DFT results

According to r2SCAN+rVV10, monoclinic K₂LaBiS₄ (space group P2/m) has an average Bader charge of K of 0.81 e, an average Bader charge of La of 1.91 e, an average Bader charge of Bi of 1.38 e and an average Bader charge of S of -1.23 e.

At the TPSS level, vacancy-ordered double perovskite rubidium hexaiodoplatinate shows a V/N of 43.1 Å3/atom. In experiments on it, the volume is 39.20 Å³/atom (diffraction).

According to r2SCAN+rVV10, Tl3La2ScSe6 (space group C2/m) has a number of electrons in occupied 3d states per Sc atom of 1.6, a number of electrons in occupied 4p states per Se atom of 4.6 and a VBM-referenced center of mass of the occupied Se 4p partial DOS of -2.40 eV.

According to r2SCAN+rVV10, monoclinic Rb₂Ag₂SiS₄ (space group C2/c) has a VBM-referenced center of mass of the occupied S 3p partial DOS of -2.36 eV.

At the r2SCAN+rVV10 level, trigonal KCaAcBr₆ (space group P3̄1c) shows a ΔEf of -2.21 eV/atom.

According to PBEsol+DMFT at 600 K with a fixed double counting, paramagnetic, cubic Lu₃Ni₆Si₂ (space group Im3̄m) has a paramagnetic DMFT band gap of 0.0 eV, a ratio of the DMFT effective mass to the band mass of 1.20, a DMFT-calculated electronic heat capacity coefficient per f.u. of 12.0 mJ/(mol K²), a max. local √⟨m_z²⟩ (DMFT) of 1.01 μ_B and a maximum single-axis long-lived local moment of the paramagnetic phase from DMFT of 0.06 μ_B.

At the GGA-PBEsol level, rhombohedral bismuth (space group R3̄m) (-0.75% uniaxial strain along [11-20]) (remark: doubtful: the k-mesh, or the interpolation on it, may be too coarse) shows a DOS within ~0.2 eV of EF of 0.112 states/eV per atom.

According to r²SCAN, RbKPb2Sb2 (space group P3m1) has a ΔEf of -0.44 eV/atom.

According to r2SCAN with HSE06 band edges, Se_B in orthorhombic YBO₂Se (space group Cmc2₁) has an acceptor ionization energy (0/−1) of 1.28 eV, an E_CBM - E(0/−1) of 2.00 eV, an E(−1/−3) - E_VBM of 2.33 eV and an E_CBM - E(−1/−3) of 0.96 eV.

At the r²SCAN level, diffusion of interstitial Si in bulk 2H-tungsten diselenide (space group P6₃/mmc) (neutral charge state) shows an E_mig within the (0 0 1) plane of 1.35 eV and an Em (3D, upper bound) of 1.48 eV.

At the r2SCAN+rVV10 with HSE06 band edges level, 1L-MoTeS/1L-Mo₀.₇₅W₀.₂₅S₂ (remark: this method failed a lab check: barrier for holes) shows a valence band offset Ev(Mo₀.₇₅W₀.₂₅S₂) − Ev(MoTeS) of 0.048 eV.

At the r²SCAN level, tetragonal Rh₂TaIn (space group P4/mmm) shows a Rh 4d PDOS at EF (states/eV/Rh atom) of 0.42, a Ta 5d PDOS at EF (states/eV/Ta atom) of 1.17, an In 5s PDOS at EF (states/eV/In atom) of 0.018 and an In 5p PDOS at EF (states/eV/In atom) of 0.10.

According to r²SCAN, the Mössbauer signal from 119Sn nuclei in orthorhombic Ca₂PdPtSn₄ (space group Amm2) has a mean isomer shift δ with respect to CaSnO₃ or SnO₂ of 2.07 mm/s.

According to PET-OMat-S (machine-learned potential), ZrAuAgZn (space group Imm2) has a V/N of 18.0 Å3/atom.

According to r²SCAN, orthorhombic Mg₂NiIn₂ (space group Ibam) has an average Bader charge of Mg of 1.45 e, an average Bader charge of Ni of -1.31 e and an average Bader charge of In of -0.79 e.

At the DFT-LDA level, hexagonal molybdenum ditelluride (space group P6̄m2) (at 2 GPa) shows a V/N of 23.6 Å3/atom. In experiments on MoTe2 (P63/mmc) at ambient pressure, the volume is 24.96 Å³/atom (diffraction).

At the HSE level, a disordered solid solution of Fe₁.₂₅In₀.₇₅O₃ (space group R3̄c) shows a calculated band-gap energy of 3.44 eV.

At the r2SCAN+U level, monoclinic PbMn(PO₄)₂ (space group C2/m) shows a magnitude of the Mn spin magnetic moment with spin-orbit coupling of 2.54 μ_B.

According to r2SCAN+U, MgV2O4 (space group I41/a) has an average Bader volume of Mg of 5.2 Å3, an average Bader volume of V of 7.8 Å3 and an average Bader volume of O of 13.5 Å3.

According to EV93, orthorhombic Sc₄O (space group Cmce) has a calculated band-gap energy of 0.00 eV.

According to r²SCAN, monoclinic BiSc₆Se₅ (space group C2/m) has an average Bader volume of Bi of 37.1 Å3, an average Bader volume of Sc of 11.8 Å3 and an average Bader volume of Se of 29.9 Å3.

At the r2SCAN+U level, triclinic FrNi(SeO₄)₂ (space group P1̄) shows a mh* (15° from b) of 4.7 m₀, a m*h (26° off [101̄]) of 8.6 m₀ and a m*h (20° off [11̄1]) of 31 m₀.

According to r²SCAN, tetragonal LiMgMn₂Ge₂ (space group P4mm) has a net magnetic moment μ of 0.00 μB/atom.

According to TM, hexagonal molybdenum diphosphide (space group P6̄m2) has a V/N of 16.0 Å3/atom.

At the r2SCAN+rVV10 level, InSn2Bi (space group P4/mmm) shows a number of electrons in occupied 5s states per In atom of 1.4, a band center ε_5s − EF of occupied In states of -4.57 eV, a number of electrons in occupied 5p states per In atom of 1.7, a band center ε_5p − EF of occupied In states of -4.18 eV, a number of electrons in occupied 5s states per Sn atom of 1.7 and a band center ε_5s − EF of occupied Sn states of -6.56 eV.

According to r2SCAN+U, MgNiMn3O8 (space group R-3m) has a Mg-projected mean phonon frequency of 333 cm-1, a Ni-projected mean phonon frequency of 216 cm-1, a Mn-projected mean phonon frequency of 345 cm-1 and an O-projected mean phonon frequency of 488 cm-1.

According to r²SCAN, trigonal Hf₆ON (space group P3̄1c) has a V/N of 17.2 Å3/atom.

At the r²SCAN level, trigonal Hf₃ZrSb₂As₂ (space group P3m1) shows a compression modulus of 119 GPa.

According to HSE, Tl2Re3Cl18 (space group P1) has a calculated band-gap energy of 1.11 eV.

At the r2SCAN+rVV10 level, rhombohedral Pb₂SbAt (space group R3̄m) shows an imaginary dielectric function ε2 (interband only) at 3 eV of 20 and an imaginary dielectric function ε2 (interband only) at 5 eV of 2.9.

According to r2SCAN+rVV10, 2L-TiNBr (remark: this method failed a lab check: normal stiffness) has an out-of-plane interlayer stiffness of 43.1 GPa/nm.

At the r2SCAN+rVV10 level, monoclinic C₁₁H₁₅ClN₄ (space group P2₁) shows a calculated direct gap Eg^dir of 4.42 eV.